First-principles data

CaLaPd₄ (space group F-43m, No. 216) by r2SCAN meta-GGA (remark: metallic, and in good metals electrons carry most of the heat) → bulk over shear modulus 3.03, longitudinal sound speed 4.26 km/s, transverse sound speed 2.04 km/s, mean sound speed 2.29 km/s, Debye temperature 254 K, minimum lattice thermal conductivity 0.64 W/(m K)
In4BiTe2 (space group C2/m) by r²SCAN+rVV10 (remark: metallic, and in good metals electrons carry most of the heat) → bulk over shear modulus 3.48, longitudinal sound speed 2.63 km/s, transverse sound speed 1.20 km/s, mean sound speed 1.35 km/s, Debye temperature 126 K, minimum lattice thermal conductivity 0.27 W/(m K)
Ni₇Ge₃ (space group C2/m, No. 12) by r2SCAN meta-GGA (remark: metallic, and in good metals electrons carry most of the heat) → bulk over shear modulus 3.39, longitudinal sound speed 5.38 km/s, transverse sound speed 2.48 km/s, mean sound speed 2.79 km/s, Debye temperature 370 K, minimum lattice thermal conductivity 1.1 W/(m K)
Ti₂Pt₂In (space group P4₂/mnm, No. 136) by r2SCAN meta-GGA (remark: metallic, and in good metals electrons carry most of the heat) → bulk over shear modulus 3.15, longitudinal sound speed 4.58 km/s, transverse sound speed 2.16 km/s, mean sound speed 2.44 km/s, Debye temperature 281 K, minimum lattice thermal conductivity 0.75 W/(m K)
In₃BiTe (space group P2₁/m, No. 11) by r²SCAN+rVV10 (remark: metallic, and in good metals electrons carry most of the heat) → bulk over shear modulus 1.47, longitudinal sound speed 2.49 km/s, transverse sound speed 1.49 km/s, mean sound speed 1.65 km/s, Debye temperature 155 K, minimum lattice thermal conductivity 0.30 W/(m K)
TbAl₃ (space group R-3m, No. 166) by r2SCAN meta-GGA (remark: metallic, and in good metals electrons carry most of the heat) → bulk over shear modulus 1.38, longitudinal sound speed 5.43 km/s, transverse sound speed 3.30 km/s, mean sound speed 3.64 km/s, Debye temperature 403 K, minimum lattice thermal conductivity 0.93 W/(m K)
Ba₂MnTaO₆ (space group C2/c, No. 15) by r²SCAN+U → bulk over shear modulus 1.74, longitudinal sound speed 5.90 km/s, transverse sound speed 3.37 km/s, mean sound speed 3.74 km/s, Debye temperature 469 K, minimum lattice thermal conductivity 1.2 W/(m K)
Ca2Pt3AlSi4 (space group P-4m2) by r2SCAN meta-GGA (remark: metallic, and in good metals electrons carry most of the heat) → bulk over shear modulus 2.87, longitudinal sound speed 4.93 km/s, transverse sound speed 2.40 km/s, mean sound speed 2.70 km/s, Debye temperature 310 K, minimum lattice thermal conductivity 0.80 W/(m K)
BaC₈ (space group P6/mmm, No. 191) by r2SCAN meta-GGA (remark: metallic, and in good metals electrons carry most of the heat) → bulk over shear modulus 1.61, longitudinal sound speed 8.66 km/s, transverse sound speed 5.05 km/s, mean sound speed 5.60 km/s, Debye temperature 718 K, minimum lattice thermal conductivity 1.9 W/(m K)
Hf₂ZrAl₂ (space group P4/mbm, No. 127) by r2SCAN meta-GGA (remark: metallic, and in good metals electrons carry most of the heat) → bulk over shear modulus 1.50, longitudinal sound speed 5.17 km/s, transverse sound speed 3.07 km/s, mean sound speed 3.40 km/s, Debye temperature 373 K, minimum lattice thermal conductivity 0.86 W/(m K)
VTe4 (space group P4/mcc) by r²SCAN+rVV10 → bulk over shear modulus 1.67, longitudinal sound speed 3.19 km/s, transverse sound speed 1.84 km/s, mean sound speed 2.04 km/s, Debye temperature 197 K, minimum lattice thermal conductivity 0.40 W/(m K)
Ti₃MnB₄ (space group Pmmm, No. 47) by r2SCAN meta-GGA (remark: metallic, and in good metals electrons carry most of the heat) → bulk over shear modulus 1.20, longitudinal sound speed 9.48 km/s, transverse sound speed 5.96 km/s, mean sound speed 6.57 km/s, Debye temperature 915 K, minimum lattice thermal conductivity 2.6 W/(m K)
HoMn₄Al₈ (space group I4/mmm, No. 139) by r2SCAN meta-GGA (remark: metallic, and in good metals electrons carry most of the heat) → bulk over shear modulus 1.16, longitudinal sound speed 6.48 km/s, transverse sound speed 4.10 km/s, mean sound speed 4.51 km/s, Debye temperature 540 K, minimum lattice thermal conductivity 1.3 W/(m K)
Eu₅Ru₂O₁₂ (space group C2/m, No. 12) by r2SCAN meta-GGA → bulk over shear modulus 2.39, longitudinal sound speed 5.57 km/s, transverse sound speed 2.89 km/s, mean sound speed 3.23 km/s, Debye temperature 401 K, minimum lattice thermal conductivity 1.1 W/(m K)
SrMnTeO₆ (space group P312, No. 149) by r²SCAN+U → bulk over shear modulus 2.03, longitudinal sound speed 6.00 km/s, transverse sound speed 3.27 km/s, mean sound speed 3.65 km/s, Debye temperature 456 K, minimum lattice thermal conductivity 1.2 W/(m K)
Hg₃TeSe₂ (space group Cc, No. 9) by r²SCAN+rVV10 (remark: metallic, and in good metals electrons carry most of the heat) → bulk over shear modulus 3.88, longitudinal sound speed 2.88 km/s, transverse sound speed 1.26 km/s, mean sound speed 1.42 km/s, Debye temperature 135 K, minimum lattice thermal conductivity 0.31 W/(m K)
CeAsS (space group Pnma, No. 62) by r2SCAN meta-GGA (remark: metallic, and in good metals electrons carry most of the heat) → bulk over shear modulus 1.45, longitudinal sound speed 4.76 km/s, transverse sound speed 2.85 km/s, mean sound speed 3.16 km/s, Debye temperature 330 K, minimum lattice thermal conductivity 0.72 W/(m K)
Ti₃As (space group P4₂/n, No. 86) by r2SCAN meta-GGA (remark: metallic, and in good metals electrons carry most of the heat) → bulk over shear modulus 1.88, longitudinal sound speed 6.55 km/s, transverse sound speed 3.65 km/s, mean sound speed 4.07 km/s, Debye temperature 476 K, minimum lattice thermal conductivity 1.2 W/(m K)
Ag2MgInTe4 (space group I-4) by r²SCAN+rVV10 (remark: metallic, and in good metals electrons carry most of the heat) → bulk over shear modulus 6.10, longitudinal sound speed 3.11 km/s, transverse sound speed 1.14 km/s, mean sound speed 1.30 km/s, Debye temperature 121 K, minimum lattice thermal conductivity 0.29 W/(m K)
W₆Fe₇ mu phase by r2SCAN meta-GGA (remark: metallic, and in good metals electrons carry most of the heat) → bulk over shear modulus 1.97, longitudinal sound speed 5.05 km/s, transverse sound speed 2.78 km/s, mean sound speed 3.10 km/s, Debye temperature 390 K, minimum lattice thermal conductivity 1.1 W/(m K)
Cu₃O₂(BO₃) (space group P2₁/c, No. 14) by r2SCAN meta-GGA → bulk over shear modulus 1.58, longitudinal sound speed 4.91 km/s, transverse sound speed 2.87 km/s, mean sound speed 3.19 km/s, Debye temperature 440 K, minimum lattice thermal conductivity 1.3 W/(m K)
LaPdO3 (space group Pnma) by r2SCAN meta-GGA (remark: metallic, and in good metals electrons carry most of the heat) → bulk over shear modulus 5.25, longitudinal sound speed 5.39 km/s, transverse sound speed 2.10 km/s, mean sound speed 2.38 km/s, Debye temperature 302 K, minimum lattice thermal conductivity 0.97 W/(m K)
VMnNi₂ (space group P4/mmm, No. 123) by r2SCAN meta-GGA (remark: metallic, and in good metals electrons carry most of the heat) → bulk over shear modulus 1.67, longitudinal sound speed 6.20 km/s, transverse sound speed 3.58 km/s, mean sound speed 3.97 km/s, Debye temperature 521 K, minimum lattice thermal conductivity 1.4 W/(m K)
Rh₂GaAl (space group P4/mmm, No. 123) by r2SCAN meta-GGA (remark: metallic, and in good metals electrons carry most of the heat) → bulk over shear modulus 2.23, longitudinal sound speed 6.05 km/s, transverse sound speed 3.20 km/s, mean sound speed 3.58 km/s, Debye temperature 449 K, minimum lattice thermal conductivity 1.2 W/(m K)
AgInTe2 (space group R3m) by r²SCAN+rVV10 (remark: metallic, and in good metals electrons carry most of the heat) → bulk over shear modulus 4.00, longitudinal sound speed 3.08 km/s, transverse sound speed 1.34 km/s, mean sound speed 1.51 km/s, Debye temperature 139 K, minimum lattice thermal conductivity 0.31 W/(m K) [expt.: AgInTe2 (I-42d): transverse speed of sound 1.5 km/s (at room temperature, by ultrasonic pulse-echo, on a polycrystal), mean speed of sound 1.704 km/s (polycrystal), Debye temperature 155.9 K (extrapolated to 0 K); AgInTe2 (diamond-like, I-42d): longitudinal speed of sound 3.159 km/s (ceramic, ultrasonic resonance interference)]
Ba₂LaO₃ (space group Immm, No. 71) by r2SCAN meta-GGA (remark: metallic, and in good metals electrons carry most of the heat) → bulk over shear modulus 1.97, longitudinal sound speed 4.76 km/s, transverse sound speed 2.62 km/s, mean sound speed 2.92 km/s, Debye temperature 323 K, minimum lattice thermal conductivity 0.77 W/(m K)
Sc4Co3Cu (space group P4/mmm) by r2SCAN meta-GGA (remark: metallic, and in good metals electrons carry most of the heat) → bulk over shear modulus 1.77, longitudinal sound speed 5.62 km/s, transverse sound speed 3.19 km/s, mean sound speed 3.55 km/s, Debye temperature 420 K, minimum lattice thermal conductivity 1.1 W/(m K)
ZnCrTi(PO₄)₃ (space group R3c, No. 161) by r²SCAN+U → bulk over shear modulus 2.39, longitudinal sound speed 8.20 km/s, transverse sound speed 4.25 km/s, mean sound speed 4.76 km/s, Debye temperature 620 K, minimum lattice thermal conductivity 1.8 W/(m K)
Cu₃Mo₂O₈(OH)₂ (space group P-1, No. 2) by r2SCAN meta-GGA → bulk over shear modulus 1.52, longitudinal sound speed 4.13 km/s, transverse sound speed 2.45 km/s, mean sound speed 2.71 km/s, Debye temperature 351 K, minimum lattice thermal conductivity 0.95 W/(m K)
MgRhPdSb (space group F-43m, No. 216) by r2SCAN meta-GGA (remark: metallic, and in good metals electrons carry most of the heat) → bulk over shear modulus 4.04, longitudinal sound speed 4.43 km/s, transverse sound speed 1.91 km/s, mean sound speed 2.16 km/s, Debye temperature 253 K, minimum lattice thermal conductivity 0.71 W/(m K)
CaMg₂BiN (space group P4/mmm, No. 123) by r2SCAN meta-GGA → bulk over shear modulus 1.25, longitudinal sound speed 5.23 km/s, transverse sound speed 3.26 km/s, mean sound speed 3.59 km/s, Debye temperature 400 K, minimum lattice thermal conductivity 0.91 W/(m K)
CaAgGa₂ (space group Pnma, No. 62) by r2SCAN meta-GGA (remark: metallic, and in good metals electrons carry most of the heat) → bulk over shear modulus 1.70, longitudinal sound speed 4.42 km/s, transverse sound speed 2.54 km/s, mean sound speed 2.82 km/s, Debye temperature 310 K, minimum lattice thermal conductivity 0.72 W/(m K)